DFT results

r2SCAN predicts that the (001) facet of tetragonal PdF2 (film 6.9 angstroms in thickness) has an average nearest-neighbor distance of 1.999 Å, a film thickness (nucleus to nucleus) of 5.164 Å and a smallest interatomic separation of 1.975 Å.
PBEsol gives Ca1 Cd1 O1 S1 (P6_3mc, no. 186) a conduction-band effective mass of 0.25 m₀.
r²SCAN+rVV10 gives Cl3 H12 N5 O1 Os1 (I4mm, no. 107) a closest N–H contact distance of 1.02 Å, a closest O–N contact distance of 1.16 Å, a closest Os–N contact distance of 1.73 Å, a closest H–Cl contact distance of 2.34 Å and a closest Os–Cl contact distance of 2.34 Å.
r²SCAN+rVV10 gives glassy Sn0.13As0.16Se0.71 (remark: a learned potential made the glass) a phonon heat capacity Cv(500 K) in the harmonic approximation of 0.294 J g⁻¹ K⁻¹ and a phonon heat capacity Cv(600 K) in the harmonic approximation of 0.295 J g⁻¹ K⁻¹.
r2SCAN predicts that amorphous Si73La27 oxide (remark: a learned potential made the glass) has a total dielectric constant (electronic + ionic) of 8.85.
r2SCAN gives Li14 N6 O3 P2 (P-3, no. 147) (at a temperature of 300 K) a lattice thermal conductivity (κl) along [100] of 7.5 W m⁻¹ K⁻¹, a lattice thermal conductivity along the b axis of 7.5 W m⁻¹ K⁻¹ and a lattice thermal conductivity along the c axis of 6.7 W m⁻¹ K⁻¹.
Boltzmann equation in r²SCAN predicts that La1 O4 V1 (P2_1/c, no. 14) (temperature: 600) has an average κL (r2SCAN, 600 K) of 1.44 W m⁻¹ K⁻¹, a lattice thermal conductivity along the least conductive direction at 600 K (BTE, r2SCAN) of 1.31 W m⁻¹ K⁻¹, a max-to-min anisotropy ratio of the phonon thermal conductivity at 600 K from r²SCAN BTE calculations of 1.23, a r2SCAN Boltzmann-equation mean phonon linewidth relative to frequency at 600 K of 6.30 % and a fraction of the phonon thermal conductivity carried by interband tunneling at 600 K (r2SCAN BTE) of 41.00 %.
HSE06 gives Ag2 O3 (Fdd2, no. 43) (+1.12% shear deformation between [010] and [001]) a calculated minimum direct band gap of 2.061 eV, an energy difference ΔE with respect to the unstrained lattice of 0.277 meV atom⁻¹ and a shear stress component of 0.629 GPa.
r2SCAN predicts that In3 Nb12 Ru1 (Pmmm, no. 47) has a 5p orbital population per In atom (occupied states) of 2.3 and a band center ε_5p − EF of occupied In states of -2.65 eV.
r2SCAN predicts that La1 Sc1 (P4/mmm, no. 123) has a real permittivity ε′ at 633 nm of -7.7 and an imaginary part of the dielectric function at 633 nm of 20.
r²SCAN+rVV10 with HSE06 band edges predicts that Fm-3m LiF(100) on P63/mmc LiNbO2(0001) has an Ev(LiF) - Ev(LiNbO2) of -6.76 eV and an Ec(LiF) - Ec(LiNbO2) of 2.73 eV.
r2SCAN predicts that a film of MgY on SiGe(110) has an interfacial energy per unit area (γ_int) of -1.13 J m⁻².
HSE06 predicts that TaCuCo4 (F-43m) (remark: doubtful: the run may have ended in a false, metastable or unconverged electronic or spin state) has a lowest Γ-point phonon frequency excluding acoustic modes (imaginary reported as negative) of -268.8 cm-1.
r²SCAN with HSE06 band edges predicts that a boron-site vacancy in β-B2O3 (Cmc2_1, no. 36) has a (-1/-2) CTL above the VBM of 2.60 eV, a (-1/-2) CTL below the CBM of 8.04 eV, a (-2/-3) CTL above the VBM of 4.93 eV and a (-2/-3) CTL below the CBM of 5.70 eV.
r2SCAN gives Ce3ThO8 (Pm-3m) a closest Ce–O contact distance of 2.37 Å and a closest Th–O contact distance of 2.40 Å.
r2SCAN predicts that Cu1 F3 (R-3c, no. 167) has a lowest Γ-point phonon frequency excluding acoustic modes (imaginary reported as negative) of 100.1 cm-1.
r²SCAN+U predicts that Mn3 O5 (P-1, no. 2) has an electronic DOS at the Fermi energy of 0.24 per eV per atom.
HSE06 predicts that Al1 Ga1 Te3 (Cc, no. 9) has a heat of formation of -0.49 eV per atom.
rMS-RPBEl gives the (100) facet of Co1 Cu1 La1 P2 (I-4m2, no. 119) (film 3.9 angstroms in thickness) a mean density of states in a window of roughly ±0.2 eV centred on EF of 0.420 states/eV per atom.
r2SCAN predicts that Lu1 Ni4 Sc1 (F-43m, no. 216) has a shortest Ni–Ni bond length of 2.45 Å, a closest Lu–Ni contact distance of 2.87 Å and a closest Sc–Ni contact distance of 2.87 Å.
r2SCAN predicts that Ag1 S3 Ta1 (Cmcm, no. 63) has an average phonon frequency ⟨ω⟩ of 215 cm-1, a first-moment Debye temperature of 413 K, a largest phonon band gap of 0 cm-1, a ZPVE of 40.0 meV atom⁻¹ and a specific heat cv at 298 K of 0.291 J g⁻¹ K⁻¹.
r2SCAN gives B18 Hf8 Mn1 (R-3m, no. 166) a magnetization M of 0.14 μB/atom.
a learned potential, on a structure that the potential relaxed and DFT didn't predicts that AgFeO2 (Pna21) has a MLIP-relaxed volume (no DFT relaxation) of 13.82 Å³/atom, a ΔEf with both energy and relaxation from an ML potential instead of DFT of -1.064 eV per atom and a MLIP energy above competing phases (MLIP-relaxed structure, no DFT relaxation) of 96 meV atom⁻¹. When AgFeO2 (R-3m) is measured, the volume is 12.39 Å³/atom (diffraction).
r2SCAN gives F8 Hg1 Na6 (Fm-3m, no. 225) a hull distance of 35 meV atom⁻¹, a cohesive energy of 3.58 eV per atom, a calculated density of 3.99 g/cc and a formation energy per atom including spin-orbit coupling of -2.646 eV per atom.
r2SCAN gives In3 La7 (Immm, no. 71) a cell volume per atom of 32.6 Å³/atom.
r2SCAN gives Bi1 Lu1 O4 (P2_1/c, no. 14) an EFG Vzz (Lu) of -13.5 ×10²¹ V/m², a quadrupole asymmetry parameter for lutetium of 0.82, a Lu quadrupolar coupling constant CQ (absolute value) of 1141 MHz, a maximum lutetium nuclear quadrupole resonance (NQR) frequency of 227 MHz, an EFG Vzz (Bi) of 13.3 ×10²¹ V/m² and a quadrupole asymmetry parameter for bismuth of 0.38.
r2SCAN gives the (100) facet of Cr1 O4 Zn1 (I-4, no. 82) an E_ads (H2O, metal/metalloid ion site) of -1.07 eV, an E_ads (NH3, metal/metalloid ion site) of -1.50 eV and a cation-site adsorption energy of H2O relative to that of NH3 of 0.43 eV.
r2SCAN gives Ag1 F6 Ir1 Zn1 (P-31c, no. 163) an average vibrational frequency of the silver atoms of 86 cm-1, an average vibrational frequency of the zinc atoms of 183 cm-1, an average vibrational frequency of the iridium atoms of 172 cm-1 and an average vibrational frequency of the fluorine atoms of 311 cm-1.
r2SCAN predicts that NiSi2 (Fm-3m) has a bulk modulus B0 of 163 GPa.
DD-r²SCANH predicts that hawleyite (CdS) has a calculated minimum direct band gap of 2.617 eV. When it is measured, the band gap is 2.5 eV.
r2SCAN gives Sc2Hf2Sn2C (I4/mmm) a Hf quadrupolar coupling constant CQ (absolute value) of 4902 MHz, a maximum hafnium nuclear quadrupole resonance (NQR) frequency of 1050 MHz, an EFG Vzz (Sn) of -5.22 ×10²¹ V/m², a quadrupole asymmetry parameter for tin of 0.00, an EFG Vzz (C) of 1.28 ×10²¹ V/m² and a quadrupole asymmetry parameter for carbon of 0.00.
r2SCAN gives Ag1 Au1 Ca1 La1 (F-43m, no. 216) an ε2 at 0.5 eV excluding the intraband (Drude) term of 58, an ε2 at 0.75 eV excluding the intraband (Drude) term of 43, an ε2 at 1 eV excluding the intraband (Drude) term of 19, an ε2 at 1.25 eV excluding the intraband (Drude) term of 11, an ε2 at 1.5 eV excluding the intraband (Drude) term of 10 and an ε2 at 2 eV excluding the intraband (Drude) term of 11.